First-principles data

## rhombohedral chromium(III) fluoride (CrF3) (R-3c)
harmonic phonons (r2SCAN+U, with PBE+U's Born charges) results
vibrational entropy at 298 K by r2SCAN+U: 76.8 J/(mol K)
lowest phonon among the waves that double the cell (negative if imaginary) by r2SCAN+U: 103 cm⁻¹
ratio of the lowest phonon gap's upper edge to its lower (1 if there is no gap) by r2SCAN+U: 1.02
highest phonon at Γ without the LO shift by r2SCAN+U: 643 cm⁻¹
most imaginary phonon (negative, or 0 if there is none) by r2SCAN+U: 0 cm⁻¹
lowest optical phonon at Γ (negative if imaginary) by r2SCAN+U: 160 cm⁻¹
experiment: standard entropy = 22.44 cal/(mol K) (298 K)

## alpha-Sr2VO4 (I4/mmm)
harmonic phonons (r2SCAN+U, with PBE+U's Born charges) results
vibrational entropy at 298 K by r2SCAN+U: 157.5 J/(mol K)
lowest phonon among the waves that double the cell (negative if imaginary) by r2SCAN+U: 65 cm⁻¹
ratio of the lowest phonon gap's upper edge to its lower (1 if there is no gap) by r2SCAN+U: 1
highest phonon at Γ without the LO shift by r2SCAN+U: 594 cm⁻¹
most imaginary phonon (negative, or 0 if there is none) by r2SCAN+U: 0 cm⁻¹
lowest optical phonon at Γ (negative if imaginary) by r2SCAN+U: 120 cm⁻¹
experiment: highest zone-centre phonon = 605 cm⁻¹ (polycrystal, 280 K, Lorentz fit to infrared reflectivity)

## cubic Ba2CoMoO6 (Fm-3m)
harmonic phonons (r2SCAN+U, with PBE+U's Born charges) results
vibrational entropy at 298 K by r2SCAN+U: 231 J/(mol K)
lowest phonon among the waves that double the cell (negative if imaginary) by r2SCAN+U: 81 cm⁻¹
ratio of the lowest phonon gap's upper edge to its lower (1 if there is no gap) by r2SCAN+U: 1.08
highest phonon at Γ without the LO shift by r2SCAN+U: 773 cm⁻¹
most imaginary phonon (negative, or 0 if there is none) by r2SCAN+U: 0 cm⁻¹
lowest optical phonon at Γ (negative if imaginary) by r2SCAN+U: 120 cm⁻¹